{"formula": "SrAl4", "sg": "I4/mmm, no. 139", "case": "pH: 7", "xc": "a Pourbaix diagram (r2SCAN, with tabulated energies of ions and oxides)", "driving force to decompose in water at pH 7 and 1.23 V [eV per atom]": 7.90, "share of its atoms other than O and H that dissolve or leave as gas at pH 7 and 1.23 V [%]": 20}
{"formula": "PdTe", "sg": "Fm-3m, no. 225", "case": "pH: 7", "xc": "a Pourbaix diagram (r2SCAN, with tabulated energies of ions and oxides)", "driving force to decompose in water at pH 7 and 1.23 V [eV per atom]": 2.04, "share of its atoms other than O and H that dissolve or leave as gas at pH 7 and 1.23 V [%]": 50, "volume of the solids with oxygen that it turns into at pH 7 and 1.23 V, over its own": 0.6}
{"formula": "RhVO4", "sg": "Pnc2, no. 30", "case": "pH: 7", "xc": "a Pourbaix diagram (r2SCAN, with tabulated energies of ions and oxides)", "driving force to decompose in water at pH 7 and 1.23 V [eV per atom]": 0.11, "share of its atoms other than O and H that dissolve or leave as gas at pH 7 and 1.23 V [%]": 50, "volume of the solids with oxygen that it turns into at pH 7 and 1.23 V, over its own": 0.5}